First-principles data

Crystal	Space group	Case	Theory	Remark	Magnetic moment [μB per atom]	measured
AsCuF7	#74	-	r2SCAN	-	0.0	-
B3EuLiS6	#9	-	r2SCAN	-	0.6	-
Ni2GeO4	Fd-3m	-2% biaxial strain in the (001) plane	PBEsol0	-	0.6	-
Ag3CoNi4	#65	-	r2SCAN	-	0.5	-
Li2MnO6W	#146	-	r2SCANh	-	0.0	-
FeCo2CuN	P4/mmm	-	r2SCAN	-	1.2	-
Al2Co3Fe	#164	-	r2SCAN	-	0.9	-
F8Ge2Np	#12	-	r2SCAN+rVV10	-	0.3	-
SrNb2O3	I4/mmm	-	r2SCAN	-	0.0	-
Pm4Te3Tl	#65	-	r2SCAN+rVV10	4f moments left out	0.0	-
Mo3Nb4W2	#164	-	r2SCAN	-	0.0	-
MgMn6Ge6	Immm	-	r2SCAN	-	0.0	MgMn6Ge6 (P6/mmm): saturation moment per atom = 0.9385 μB (polycrystal, in a saturating field, 5 K, magnetisation at 9 T)
CsK3U2Te6	C2/m	-	r2SCAN+rVV10	-	0.3	-
Ga2Mn2Se5	-	atomically thin sheet	LDA	not the ground state	1.0	-
Ba5La3Sb6	P21	-	r2SCAN+rVV10	the magnetic order is undecided	0.1	-
Cs2Mo3Se6W3	#174	-	r2SCAN+rVV10	-	0.0	-
H3Os2V2	#55	-	r2SCAN	-	0.0	-
Al5Co2	#194	-	BEEF-vdW	-	0.0	-
NbNi9Sc2	#123	-	r2SCAN	the magnetic order is undecided	0.0	-
MgHgSi2P4	I-4	-	HSE06	-	0.0	-
SSe5VZr2	#8	-	LDA	-	0.1	-
FeGeIrRh	#216	-	HSE06	doubtful: the cells may be in different spin or electronic states, so their differences needn't come from the stated change	0.9	-
FeNi4Zn3	#123	-	WC	-	0.4	-
Cu(C5H3O2N2)(N3)	C2/c	-	r2SCAN+rVV10	-	0.0	-